Compound  Symmetry  Case  experiment  Theory  Remark  Result
α-aluminium fluoride  R-3c  substitutional Ti impurity at the Al site (Ti_Al)  -  r2SCAN with HSE06 band edges  -  zero phonon line (hole capture at charge 0) 5.33 eV; relaxation energy (hole capture at charge 0) 1.62 eV; mean phonon energy (hole capture at charge 0) 81 meV; lower bound on the Huang Rhys factor (hole capture at charge 0) 19.9; emission peak if radiative (hole capture at charge 0) 3.71 eV
MgInAlSe4  I-4  -  -  r2SCAN and r2SCAN+rVV10  -  refractive indices for light polarised (across c) 2.311; refractive indices for light polarised (along c) 2.348
C10H8ClNO  P-1  -  -  r2SCAN+rVV10  -  quadrupole coupling size (N) 4.06 MHz; highest NQR line (N) 3.06 MHz; field gradient Vzz (Cl) 33.3 ×10²¹ V/m²; field gradient's asymmetry (Cl) 0.18; quadrupole coupling size (Cl) 65.8 MHz; highest NQR line (Cl) 33.1 MHz
KCeBr3  C2/m  -  -  r2SCAN+U  -  electron density of states mass 5.3 m_e; effective density of conduction states at 300 K 3.1e+20 per cm³; distance to the next conduction band of its spin 0.00 eV; distance to the conduction bottom of the other spin 0.03 eV; hole mass 5.9 m_e; hole density of states mass 3.5 m_e
Cs3RbNa2P2  P3m1  -  -  DFT-PBEsol  -  calculated band gap 0.42 eV
Al9NiPt5  R3  -  -  MACE-MPA-0 (machine-learned potential)  -  shear modulus (Hill average) 73.54 GPa; Young's modulus (Hill average) 190.9 GPa; highest zone-centre vibration of the computed cell 353.8 cm⁻¹; energy of mixing from Al3Ni2 and Al3Pt2 in the P-3m1 structure 6.965 meV/atom; Poisson's ratio (Hill average) 0.298; longitudinal speed of sound in a polycrystal 5.349 km/s
BaIr2Sn2  I4/mmm  -  -  DFT-r2SCAN  -  interband ε2 (3 eV) 11; interband ε2 (5 eV) 7.0
CdAlBiTe  R3m  -  -  r2SCAN+rVV10  -  volume 33.0 Å³ per atom
Nb2AlSb3  P-4m2  neutral Sb self-interstitial (Sb_i), periodic cell with 24 atoms  -  DFT-PBEsol  -  density of states within about 0.4 eV of the Fermi level 0.386 states/eV per atom
K4W2OCl10 (114) surface  I4/mmm  outermost layer OCl2 (out of OCl4), subsurface Cl, from the bulk band edges  -  DFT-HSE06  -  surface ionization energy 5.70 eV
tetragonal PrOBr(001) with a cubic CoSi2(110) overlayer  -  -  -  r2SCAN+rVV10  this method failed a lab check: work of separation  work of separation 0.283 J/m²
CaAg2O4  I4_1/a  vacant Ag site (Va_Ag)  -  r2SCAN with HSE06 band edges  -  transition level above valence band (+3/+2) 0.41 eV; transition level below conduction band (+3/+2) 2.07 eV; transition level above valence band (+2/+1) 1.19 eV; transition level below conduction band (+2/+1) 1.30 eV; transition level above valence band (+1/0) 1.76 eV; transition level below conduction band (+1/0) 0.72 eV
C6H6AgN3O5  P-1  -  -  r2SCAN+rVV10  -  field gradient Vzz (Ag) -13.0 ×10²¹ V/m²; field gradient's asymmetry (Ag) 0.64
amorphous Fe60B22Hf18  -  -  -  DFT-r2SCAN  a learned potential made the glass  density 9.407 g/cm³; mean coordination 11.9; mean bond length 2.560 Å; formation energy -0.0698 eV/atom
ScNi6Sn6  P6/mmm  -  -  DFT-r2SCAN  -  states at the Fermi level per eV per atom of its element (Sc 3d) 0.82; states at the Fermi level per eV per atom of its element (Ni 3d) 0.49; states at the Fermi level per eV per atom of its element (Sn 5s) 0.027; states at the Fermi level per eV per atom of its element (Sn 5p) 0.21
YV5Co3  Pmma  -  -  DFT-r2SCAN  the magnetic order is undecided  largest atomic moment 1.49 μB; magnetisation 0.20 T; size of the spin polarisation at Fermi level 33 %
Sr2CrPuO6  P-1  -  -  r2SCAN+U  -  hole mass (at 16° from [110]) 5.2 m_e; hole mass (at 17° from [1−10]) 5.7 m_e
Ag2ScGe  P4/mmm  -  -  DFT-PBEsol  -  energy of formation -0.32 eV per atom
amorphous Zn70In30 oxide  -  -  -  r2SCAN+rVV10  a learned potential made the glass  density 6.03 g/cm³
Sr2AgBi2  C2/m  -  -  r2SCAN+rVV10  -  field gradient Vzz (Ag) 6.60 ×10²¹ V/m²; field gradient's asymmetry (Ag) 0.91
Ta2Sb2S7  Imm2  substitutional O impurity at the S site (O_S), Wyckoff 4d, x = 0, y = 0.11, z = 0.85  -  r2SCAN+rVV10 with HSE06 band edges  -  unpaired electrons (charge +1) 1; unpaired electrons (charge 0) 0.00
YMoB4  Pbam  -  volume = 10.51 Å³/atom (diffraction)  DFT-r2SCAN  -  volume 10.6 Å³ per atom
In2GeSe  I-42d  (001) surface, ending in half a plane of In over GeSe, from the bulk band edges  -  DFT-HSE06  -  surface electron affinity 4.35 eV
RhBO3  R-3c  (10-14) surface  -  DFT-r2SCAN  -  surface ionization energy 6.33 eV
MnRh2IrS8  P2/m  -  -  DFT-r2SCAN  -  states at the Fermi level per eV per atom of its element (Mn 3d) 0.66; states at the Fermi level per eV per atom of its element (Rh 4d) 0.61; states at the Fermi level per eV per atom of its element (Ir 5d) 0.40; states at the Fermi level per eV per atom of its element (S 3p) 0.39
Ca6Ir2Ag  Immm  -  -  DFT-r2SCAN  -  interband ε2 (3 eV) 7.2; interband ε2 (5 eV) 3.9
BaZn2Si2O7  Cmcm  Zn-on-Ba antisite (Zn_Ba)  -  r2SCAN with HSE06 band edges  -  emission width at 300 K (electron capture at charge +1) 0.76 eV
tetragonal Cu2CdSiTe4(001) with a defect chalcopyrite ZnAl2Te4(100) overlayer  -  -  -  r2SCAN+rVV10  -  work of separation 0.290 J/m²; shortest distance across 2.60 Å; interface dipole -0.573 eV
tin(IV) sulfide (SnS2)  R-3m  calculated at 300 K  SnS2 (P-3m1): thermal conductivity = 3.45 W/(m K) (nanostructure, 16 nm, in the basal plane, 295 K, microfabricated thermoelectric measurement platform)  r2SCAN+rVV10  -  lattice thermal conductivity (a) 15 W/(m K); lattice thermal conductivity (b) 15 W/(m K); lattice thermal conductivity (c) 1.8 W/(m K)
Fe2GeS4  I-42m  -  Fe2GeS4 (phase not stated): ordered moment = 3.6 μB (for Fe, 4.2 K, Fe II site)  DFT-PBEsol  -  density of states within about 0.2 eV of the Fermi level 0.707 states/eV per atom; largest spin moment on one atom 2.443 μB
Fe3Rh2  C2/m  -  -  DFT-r2SCAN  -  energy of formation -0.14 eV per atom
ζ-Cu10Sn3  P6_3/m  -  -  DFT-r2SCAN  -  absorption of a small sphere in water (400 to 700 nm) 15 μm²/μm³; absorption of a small sphere in water (700 to 1350 nm) 4.3 μm²/μm³